DFT results

## Zn13Mo in No. 12
r²SCAN results
V/N: 15.0 Å³/atom

## Na3In3SnO8 in R-3m
r²SCAN results
V/N: 13.2 Å³/atom

## Ga4LaCa2 in No. 71
r²SCAN results
V/N: 25.4 Å³/atom

## Rb2Cu2ThS4 in C2/m
r²SCAN results
V/N: 24.4 Å³/atom

## K2TaWO6 in Fm-3m
r²SCAN+U results
V/N: 12.4 Å³/atom

## AsTe2 in No. 12
LDA results
V/N: 27.7 Å³/atom

## SnZrTe4 in No. 36
r²SCAN+rVV10 results
V/N: 32.0 Å³/atom

## BiLiS in No. 11
PET-OMAD-S+D3(BJ) (machine-learned potential) results
V/N: 22.2 Å³/atom

## Hf4CoS8 in No. 12
r²SCAN results
V/N: 20.1 Å³/atom

## Zn6CuMn in No. 123, +2% (001) biaxial strain
r²SCAN results
V/N: 13.7 Å³/atom

## Zn6Ga8Al in P-31m
r²SCAN results
V/N: 17.7 Å³/atom

## MoCuO4 in No. 63
r²SCAN+U results
V/N: 12.8 Å³/atom
experiment: MoCuO4 (P-1): volume 12.68 Å³/atom (diffraction)

## Al5PtY in No. 123
r²SCAN results
V/N: 18.2 Å³/atom

## SrMn2GaAs3 in R3m
r²SCAN results
V/N: 23.5 Å³/atom

## SnCo2Zr6 in No. 71
r²SCAN results
V/N: 20.4 Å³/atom

## IrRhMoW in No. 47
r²SCAN results
V/N: 14.7 Å³/atom